- CaBe2As2 (space group P-3m1, No. 164): DFT (PBEsol) m_h* (harmonic average over directions) 0.214 m_0
- GaBP2 (space group P3m1), +1.2% biaxial strain in the (0001) plane: DFT (LDA) (remark: doubtful: the gap is so narrow that the bands may be inverted) m_h* (harmonic average over directions) 0.318 m_0
- fluorite-type BaCl2, at p = 2 GPa: DFT (LDA) m_h* (harmonic average over directions) 1.001 m_0
- cassiterite (SnO2), at p = 1.5 GPa: DFT (LDA) m_h* (harmonic average over directions) 1.367 m_0
- rutile MgF2 (space group P4_2/mnm, No. 136), under uniaxial strain of +2% in the [001] direction, other dimensions fixed: LAK m_h* (harmonic average over directions) 2.943 m_0, ΔE vs. the undeformed cell 2.341 meV per atom, uniaxial stress σ (positive in tension) 4.170 GPa
- HfTiS4 (space group P2/m), sheet, 2 layers: r2SCAN+D3(BJ) m_h* (harmonic average over directions) 0.225 m_0
- CdPbSe2 (space group P-4m2, No. 115): MS2 m_h* (harmonic average over directions) 0.679 m_0
- zinc blende BP, +0.8% uniaxial strain parallel to [001]: GFN1-xTB (tight binding) m_h* (harmonic average over directions) 0.238 m_0, ΔE vs. the undeformed cell 0.622 meV per atom, uniaxial stress σ (positive in tension) 2.084 GPa
- MgZnO2 (space group R3m): DFT (PBEsol) (remark: doubtful) m_h* (harmonic average over directions) 0.702 m_0
- GaAlN2 (space group P3m1), +2% biaxial strain in the (11-20) plane: PBE+D3 m_h* (harmonic average over directions) 0.548 m_0, ΔE vs. the undeformed cell 10.58 meV per atom, mean in-plane normal stress in the tension-positive convention 7.691 GPa
- CaMg2Sb2 (space group P-3m1, No. 164): DFT (PBEsol) m_h* (harmonic average over directions) 0.207 m_0
- B1 CsF: GLLB-SC m_h* (harmonic average over directions) 2.653 m_0
- ZnTeO4 (space group P2/c, No. 13): DFT (PBEsol) (remark: doubtful) m_h* (harmonic average over directions) 1.676 m_0
- ordered Ga0.5Al0.5P (space group P-4m2, No. 115), -1% (001) biaxial strain: WC m_h* (harmonic average over directions) 0.268 m_0, ΔE vs. the undeformed cell 1.733 meV per atom, mean in-plane normal stress in the tension-positive convention -1.354 GPa
- MgGeN2 (space group P3m1, No. 156): DFT (LDA) (remark: doubtful: the gap is so narrow that the bands may be inverted) m_h* (harmonic average over directions) 0.415 m_0
- ZrSnS2Se2 (space group C2, No. 5), superlattice with 1/1 periodicity: mBJ (remark: doubtful) m_h* (harmonic average over directions) 2.506 m_0
- Mg6Te5Se (space group P31m, No. 157): DFT (PBE) m_h* (harmonic average over directions) 0.472 m_0
- SiO2 (space group Ima2), +0.8% biaxial strain in the (001) plane: DFT (PBE) (remark: doubtful) m_h* (harmonic average over directions) 3.913 m_0
- InGaBAs3 (space group Imm2, No. 44): DFT (r2SCAN) (remark: doubtful: the gap is so narrow that the bands may be inverted) m_h* (harmonic average over directions) 0.094 m_0
- NaSnP (space group P63mc), +1% biaxial strain in the (10-10) plane: RPBE m_h* (harmonic average over directions) 0.457 m_0, ΔE vs. the undeformed cell 0.991 meV per atom, mean in-plane normal stress in the tension-positive convention 0.585 GPa
- tetragonal perovskite PbTiO3, at p = 10 GPa: WC m_h* (harmonic average over directions) 0.413 m_0
- GaAl2SbP2 (space group P3m1, No. 156): r2SCAN+rVV10 (remark: doubtful: the gap is so narrow that the bands may be inverted) m_h* (harmonic average over directions) 0.253 m_0
- rock-salt SrS (space group Fm-3m), -0.75% biaxial strain in the (001) plane: DFT (PBEsol) m_h* (harmonic average over directions) 0.497 m_0, shear modulus (VRH average) 35.51 GPa, modulus of elasticity (Hill average) 88.02 GPa, ΔE vs. the undeformed cell 1.361 meV per atom, mean in-plane normal stress in the tension-positive convention -1.071 GPa
- Bi2O2Se (space group I4/mmm, No. 139), +0.75% (001) biaxial strain: DFT (PBEsol) m_h* (harmonic average over directions) 0.481 m_0, ΔE vs. the undeformed cell 1.146 meV per atom, mean in-plane normal stress in the tension-positive convention 1.506 GPa [observed: unstrained Bi2O2Se (I4/mmm): hole mass 0.3 m_e (single crystal, transverse, ARPES)]
- BeSO4 (space group I-4), +1.2% biaxial strain in the (001) plane: DFT (LDA) (remark: doubtful) m_h* (harmonic average over directions) 3.921 m_0
- Zn5HgTe6 (space group P3m1, No. 156): DFT (LDA) m_h* (harmonic average over directions) 0.192 m_0
- AlBNP (space group P3m1, No. 156): DFT (PBEsol) m_h* (harmonic average over directions) 0.393 m_0, shear modulus (VRH average) 115.2 GPa, modulus of elasticity (Hill average) 282.1 GPa, C11 369.1 GPa, C12 84.52 GPa
- cubic InP (space group F-43m, No. 216), at p = 8 GPa: DFT (PBE) m_h* (harmonic average over directions) 0.167 m_0 [observed: InP (F-43m) at ambient pressure: hole mass 0.4 m_e (298 K)]
- BN (space group F-43m), -2% biaxial strain in the (111) plane: RPBE m_h* (harmonic average over directions) 0.535 m_0
- ordered GeS0.25Se0.25Te0.5 (space group Cm, No. 8): DFT (LDA) m_h* (harmonic average over directions) 0.315 m_0
- 3C-SiC (space group F-43m, No. 216): DFT (PBEsol) m_h* (harmonic average over directions) 0.492 m_0, shear modulus (VRH average) 187.1 GPa, modulus of elasticity (Hill average) 438.1 GPa, C11 390.0 GPa, C12 137.5 GPa [observed: hole mass 0.45 m_e (3C), shear modulus 192 GPa (zinc blende (3C, beta), quoted earlier experiment), Young's modulus 440 GPa (3C), C11 390 GPa (cubic), C12 142 GPa (zinc blende (3C, beta), quoted earlier experiment)]
- GaAl2N3 (space group I4/mmm, No. 139), +3% uniaxial strain parallel to [100]: rev-vdW-DF2 (remark: doubtful) m_h* (harmonic average over directions) 0.567 m_0